1. tetragonal EuPtGe₃ [I4mm]: PBE ΔEf -0.67 eV per atom
2. K2LiNbO4 [Pca21]: r2SCAN theoretical density 3.09 g/cm^3, formation energy with respect to competing phases 20 meV atom⁻¹, E_coh per atom 5.09 eV per atom
3. hexagonal La₂O₂S [P3̄m1], P = 4 GPa: PBEsol (remark: without LO-TO splitting) highest-frequency Γ mode without LO–TO splitting 414 cm⁻¹
4. wurtzite ZnS [P6₃mc]: PBE orientationally averaged effective hole mass (harmonic average) 0.434 m_e; vs experiment: hole mass 0.49 m_e (in the basal plane, top)
5. orthorhombic FeSb₃O₈ [Amm2]: r²SCAN+U volume per atom 12.2 Å^3/atom
6. hexagonal BaAlGe [P6̄m2]: rev-vdW-DF2 net spin moment 0.00 μB per atom
7. monoclinic Al₂TaBiO₈ [P2]: PBE CBM effective mass 0.50 m_e
8. LiMg4BiSb2 [R-3m]: r2SCAN mh* along the heaviest direction 1.25 m_e, hole density-of-states effective mass 0.60 m_e, energy separation to the next band at the valence band maximum 0.14 eV, closest approach in energy of the top valence band to the next lower band around the VBM 0.06 eV, electron Fermi surface complexity factor 7.2
9. monoclinic PdPtNi₂O₄ [C2/m]: MACE-MPA-0 (machine-learned potential) lowest ω_opt(Γ) (< 0 if imaginary) 71.57 cm⁻¹
10. rhombohedral (H₃O)Cl [R3m]: r²SCAN+rVV10 computed band gap Eg 5.91 eV
11. tetragonal Ti₂CN [P4/mmm]: PBEsol D(E) averaged from about 0.4 eV below to about 0.4 eV above EF 0.302 states/eV per atom, Voigt–Reuss–Hill shear modulus 211.9 GPa, E_Hill 510.0 GPa, max. Γ phonon freq. (computed cell) 618.1 cm⁻¹, excess enthalpy over a mechanical mixture of Fm3̄m TiC and Fm3̄m TiN -37.53 meV atom⁻¹, VRH Poisson's ratio 0.203; vs experiment: Ti2CN (alloy, Fm-3m): Young's modulus 430 GPa (sound velocity), Poisson's ratio 0.17 (sound velocity)
12. monoclinic Cu₃LaAl₂O₆ [C2/m]: PBE+U CBM effective mass 0.54 m_e